Simulation summary

MnK₃Rb₃Br₈ [R-3m] by r²SCAN+U+rVV10 => total magnetic moment per atom 0.33 μB per atom
cubic Laves phase Rh₂La by AM05 => total magnetic moment per atom 0.00 μB per atom
CeBePuN3 [P21/m] by DFT-r2SCAN => total magnetic moment per atom 0.83 μB per atom
NpIn₂CsI₆ [R3] by r²SCAN+U => total magnetic moment per atom 0.40 μB per atom
V₅Ge₃ [P6₃/mcm], +1% uniaxial strain parallel to [1-100] by DFT-PBEsol => total magnetic moment per atom 0.11 μB per atom
Np₃AgLi₄Se₈ [R-3m] by DFT-r2SCAN => total magnetic moment per atom 0.62 μB per atom
Ba2IrZnO6 [Fm-3m], -1% biaxial strain in the (001) plane by DFT (LDA) (remark: not the ground state) => total magnetic moment per atom 0.18 μB per atom
PdAgAsO₆ [P-31c] by DFT-r2SCAN => total magnetic moment per atom 0.00 μB per atom
Ta2FeNi [Amm2] by DFT-r2SCAN => total magnetic moment per atom 0.00 μB per atom
Ti₂K₅S₆ [C2/c] by r²SCAN+rVV10 => total magnetic moment per atom 0.08 μB per atom
Fe₅B₂Si [I4/mcm], +1.6% uniaxial strain parallel to [100] by DFT-r2SCAN => total magnetic moment per atom 1.41 μB per atom [experiment: unstrained Fe5B2Si (tetragonal Cr5B3 type, I4/mcm): saturation moment per atom = 1.133 μB (ceramic, 5 K, SQUID magnetometry)]
NiCo [R-3m], at 9 gigapascals by vdW-DF2 => total magnetic moment per atom 1.12 μB per atom [experiment: Co0.5Ni0.5 (alloy, fcc, Fm-3m) at ambient pressure: saturation moment per atom = 1.173 μB (298 K)]
SnY₂Te₄ [C2/m] by r²SCAN+rVV10 => total magnetic moment per atom 0.00 μB per atom
GaCuFeTi [F-43m] by DFT-r2SCAN => total magnetic moment per atom 0.00 μB per atom
Pt₁₄RhNb [P4/mmm] by DFT-r2SCAN => total magnetic moment per atom 0.07 μB per atom
Cr₂O₃ [R-3c] by r²SCANh (remark: in its own antiferromagnetic order) => total magnetic moment per atom 0.00 μB per atom
Co₂Ni₂GePb [P4mm] by AM05 => total magnetic moment per atom 0.20 μB per atom
CeVO4 [I41/amd] by r²SCAN+U => total magnetic moment per atom 0.00 μB per atom
Li2CaMnCl6 [R3] by r²SCAN+U => total magnetic moment per atom 0.50 μB per atom
UBiBaKO₇ [Imma] by DFT-HSE06 => total magnetic moment per atom 0.00 μB per atom
Pb₂Co₂FeMn [Pmc2₁] by MGGAC => total magnetic moment per atom 1.57 μB per atom
SnCo₈Ge [C2/m] by DFT-PBEsol => total magnetic moment per atom 0.95 μB per atom
Co2ZnPb [Immm] by DFT-r2SCAN => total magnetic moment per atom 0.39 μB per atom
Co₁₄FeGe [P4/mmm] by DFT-r2SCAN => total magnetic moment per atom 1.73 μB per atom
Rh₅V₂Si [Pbam] by DFT-r2SCAN => total magnetic moment per atom 0.00 μB per atom
CaPdO3 [Cmcm] by r²SCAN+rVV10 => total magnetic moment per atom 0.00 μB per atom
CuNb₂Hf [P4/nmm] by DFT-r2SCAN => total magnetic moment per atom 0.00 μB per atom
ReK₂N₃ [Cmcm] by r²SCAN+rVV10 => total magnetic moment per atom 0.00 μB per atom
CuCd₂P₂O₈ [P-1] by r²SCAN+U (remark: the magnetic order is undecided) => total magnetic moment per atom 0.00 μB per atom
InLa₃C [Pm-3m] by DFT-PBEsol => total magnetic moment per atom 0.00 μB per atom
Mg6CdO7 [R-3m] by DFT-HSE06 => total magnetic moment per atom 0.00 μB per atom
Sr5Bi3O [I4/mcm] by r²SCAN+rVV10 => total magnetic moment per atom 0.00 μB per atom